Simulation summary

cuprous oxide (Pn-3m, cubic), calcium hopping between interstitial positions, cuprite, charge state +2
functional: r2SCAN meta-GGA
energy barrier for three-dimensional migration: 0.15 eV

RaGa2Br8 (C2/m, monoclinic)
functional: r2SCAN + SOC
valence-band spin splitting Δ_v: 0.00 meV
valence-band spin-splitting coefficient α: 0.00 eV Å
SOC-induced conduction-band spin splitting: 0.00 meV
spin-splitting parameter α of the conduction band: 0.00 eV Å

La3Y4Ag (P4/mmm, tetragonal)
functional: r2SCAN meta-GGA
interband imaginary permittivity ε″ at 0.5 eV: 50
interband imaginary permittivity ε″ at 0.75 eV: 38
interband imaginary permittivity ε″ at 1 eV: 32
interband imaginary permittivity ε″ at 1.25 eV: 33
interband imaginary permittivity ε″ at 1.5 eV: 27
interband imaginary permittivity ε″ at 2 eV: 19

orthorhombic silicon phosphide (Cmc2_1, orthorhombic), holes
functional: HSE06 + SOC
highest power factor normalised by the relaxation time at room temperature: 5.6 ×10¹⁰ W/(m K² s)
highest power factor normalised by the relaxation time at 600 K: 14 ×10¹⁰ W/(m K² s)
highest power factor normalised by the relaxation time at 900 K: 20 ×10¹⁰ W/(m K² s)

arsenic triiodide (R-3, rhombohedral)
functional: r2SCAN+rVV10
electron DOS mass m_de: 3.7 m_0
effective density of states in the conduction band at room temperature: 1.8e+20 cm⁻³
energy separation to the next conduction band: 0.01 eV
effective mass of a hole (m*_h): 1.9 m_0
hole DOS effective mass: 5.6 m_0
hole effective density of states (Nv) at room temperature: 3.3e+20 cm⁻³

TiNi2Ir (P4/mmm)
functional: r2SCAN meta-GGA
small-sphere absorption in water over the 400–700 nm range: 6.8 μm²/μm³
small-sphere absorption in water over the 700–1350 nm range: 2.1 μm²/μm³

Al2O3, N migration by the vacancy mechanism, θ-phase, on O's site, paired with a vacancy of O, charge +1
functional: HSE06 hybrid DFT
remark: r2SCAN's value in the smaller cell, where this and the later corrections are taken, differs from the larger cell's by 0.28 eV; this method missed its lab check
diffusion barrier along [0 1 0]: 3.03 eV

delta-strontium metasilicate, (011) face, terminated by O over Sr
functional: r2SCAN meta-GGA
γ_surf: 0.8 J/m²

tetragonal Ca3Mn2Ge3O12 garnet
functional: r2SCAN+U
u_rms of Ca along c at 298 K: 0.079 Å
298 K rms displacement ⟨u_⊥c²⟩^(1/2) of calcium atoms: 0.081 Å
u_rms of Mn along c at 298 K: 0.064 Å
298 K rms displacement ⟨u_⊥c²⟩^(1/2) of manganese atoms: 0.066 Å
u_rms of Ge along c at 298 K: 0.064 Å
298 K rms displacement ⟨u_⊥c²⟩^(1/2) of germanium atoms: 0.068 Å

ordered MgBr0.5Cl1.5 (R-3m, rhombohedral), vacant magnesium site, 3a (0, 0, 0), allowed μ_i giving the lowest defect ΔH_f
functional: r2SCAN+rVV10 with HSE06 band edges
charge-state +2 formation energy (E_F at the VB maximum): 5.13 eV
charge-state +1 formation energy (E_F at the VB maximum): 4.78 eV
charge-state -1 formation energy (E_F at the VB maximum): 5.74 eV
charge-state -2 formation energy (E_F at the VB maximum): 8.30 eV

Sc6Cu5In (Cmmm)
functional: r2SCAN meta-GGA
unscreened Drude plasma energy: 3.91 eV
minimum Drude plasma frequency over polarization directions: 3.66 eV
lowest-energy plasmon: 12.91 eV
LSPR quality factor −ε′/ε″ (λ = 633 nm): 0.06
solar energy absorption of an opaque layer: 45 %
visible light transmittance of a 10 nm film: 44 %

NaUO2(AsO4) (P-1, triclinic)
functional: r2SCAN meta-GGA
m_h* along b: 3.6 m_0
effective mass of holes at 9° to the bc-plane normal: 6.7 m_0

HfGe (Cmcm, orthorhombic)
functional: r2SCAN meta-GGA
small-sphere absorption in water over the 400–700 nm range: 14 μm²/μm³
small-sphere absorption in water over the 700–1350 nm range: 5.3 μm²/μm³

Sr6Se3TeS2 (C2/m), on the lattice of Ba6Se3TeS2
functional: r2SCAN meta-GGA
remark: without LO-TO splitting
highest optical phonon frequency at Γ: 167 1/cm

BaCa2V2O8 (R-3, rhombohedral), holes
functional: r2SCAN + SOC
remark: The holes are so heavy that they may hop rather than move in bands, which the calculation assumes
thermopower at 900 K for a doping level of 1e+18 cm⁻³: 901 μV/K
thermopower at 900 K for a doping level of 1e+19 cm⁻³: 702 μV/K
thermopower at 900 K for a doping level of 1e+20 cm⁻³: 504 μV/K
thermopower at 900 K for a doping level of 1e+21 cm⁻³: 305 μV/K

Y7Cu16TaO32 (C2, monoclinic)
functional: r2SCAN+U
calculated band gap: 0.6 eV

TaRhNi4 (F-43m, cubic)
functional: SevenNet-0 (machine-learned potential)
G_VRH: 63.89 GPa
Young's modulus (Voigt–Reuss–Hill average): 175.2 GPa
elastic tensor component C11: 291.5 GPa
elastic tensor component C12: 193.3 GPa
elastic tensor component C44: 76.24 GPa
ν_VRH: 0.371

Cu2HgBr6 (C2/c)
functional: r2SCAN+U+rVV10
hull distance: 76 meV atom⁻¹
mass density: 5.35 g cm⁻³
formation energy with SOC: -0.405 eV atom⁻¹

MgZn2F6 (P4_2/mnm, tetragonal), (110) face, terminated by 3 F over Mg2Zn4F6, from the bulk band edges
functional: HSE06 hybrid DFT
surface ionization potential: 10.5 eV

U3Ni3Sn4 (I-43d, cubic), neutral vacant tin site, Sn-rich growth conditions
functional: r2SCAN meta-GGA
unrelaxed defect formation energy: 2.68 eV
change in net magnetic moment: 0.1 μ_B

anhydrite (CaSO4) (Cmcm), at 600 K
functional: r2SCAN meta-GGA
median speed of heat-carrying phonons: 3.3 km/s

Cu3TaTeSe3 (R3m, rhombohedral), copper hopping between interstitial positions, ion charge: 1, path: the easiest
functional: r2SCAN on a learned potential's paths
migration barrier: 0.17 eV

Ta2TiMoSi4 (Pmm2, orthorhombic), [010] axis strained uniaxially by +1%
functional: r2SCAN+SOC
volume per atom: 15 Å3/atom

Ba3YIrO6 (R-3c, rhombohedral)
functional: r2SCAN meta-GGA
vibrational free energy at 50 K: 49 meV atom⁻¹
vibrational free energy at 100 K: 47 meV atom⁻¹
vibrational free energy at 200 K: 34 meV atom⁻¹
vibrational free energy at 298 K: 11 meV atom⁻¹
vibrational free energy at 600 K: -96 meV atom⁻¹
vibrational free energy at 1000 K: -296 meV atom⁻¹

LaCr(PO4)2 (P-3, trigonal)
functional: r2SCAN+U
minimum P–O interatomic distance: 1.53 Å
minimum Cr–O interatomic distance: 1.96 Å
minimum La–O interatomic distance: 2.66 Å

P6/mmm NdGa2(10-11) on Pbca PdS2(001)
functional: r2SCAN+rVV10
minimum distance across the interface d_min: 2.24 Å
interface dipole: -0.957 eV

LaNiGeSi (Cmcm, orthorhombic)
functional: r2SCAN meta-GGA
formation energy from the elements: -0.9 eV atom⁻¹

NbSe2Cl2 (P-1, triclinic), for T = 600 K
functional: r2SCAN+rVV10
lattice thermal conductivity along the a axis within a single 100 nm grain: 1.9 W/m-K
intragranular κ_lat along the b axis (grain size 100 nm): 2.6 W/m-K
lattice thermal conductivity along the c axis within a single 100 nm grain: 0.70 W/m-K

LiPb5Cd2Te8 (P1), far pair
functional: DFT (PBEsol)
shortest Li–Li distance: 7.693 Å

Rh3Ir2Pt3 (Immm, orthorhombic)
functional: r2SCAN meta-GGA
electronic density of states at the Fermi level N(E_F): 1.22 per eV per atom

ZrTiO4 (Pc), on the lattice of HfZrO4
functional: DFT (PBEsol)
remark: without LO-TO splitting
highest optical phonon frequency at Γ: 724 1/cm
experimental value: unstrained ZrTiO4 (zirconium titanate, Zr/Ti disordered, Pbcn): highest zone-centre phonon = 790 cm⁻¹ (powder, Raman spectroscopy)

CaAg2Te2 (P-3m1, trigonal)
functional: DFT (PBEsol)
lowest q = 0 optical phonon frequency ν_opt (minus sign if imaginary): 43.37 1/cm